r2SCAN run on Pm1 Sn3 U1 (Cmmm, #65) finished: volume = 27 Å³/atom
r2SCAN+U run on Fe3 Mo1 O6 (P-1, #2) finished: volume = 11 Å³/atom
r2SCAN run on Cl6 K1 Pb2 Tl1 (R3, #146), +3% biaxial strain in the (10-10) plane finished: volume = 34 Å³/atom
PBEsol run on Co4 Ir1 Pt1 Ti2 (P4/mmm, #123) finished: volume = 12 Å³/atom
PBEsol run on Mg5 O6 Zn1 (P-3m1, #164) finished: volume = 9 Å³/atom
PBEsol run on B2 S1 Sb1 Zr4 (P-6m2, #187) finished: volume = 17 Å³/atom
PET-OMat-S (machine-learned potential) run on ordered AlSb0.5As0.5 (P4/mmm, #123), +1.2% uniaxial strain along [110] finished: volume = 22 Å³/atom
r2SCAN run on O3 Sr2 Zn1 (Pnma, #62) finished: volume = 15 Å³/atom
BEEF-vdW run on Ag1 Au1 Sc1 (I4mm, #107) finished: volume = 19 Å³/atom
BEEF-vdW run on Au1 Cr1 O2 (R-3m, #166) (remark: not the ground state) finished: volume = 13 Å³/atom
HSE06 run on Ba2HfOS3 (Immm) finished: volume = 24 Å³/atom
PBEsol run on Cs2GeO3 (P63) finished: volume = 25 Å³/atom; vs experimental value: Cs2GeO3 (P21/c): volume 22.51 Å³/atom (diffraction)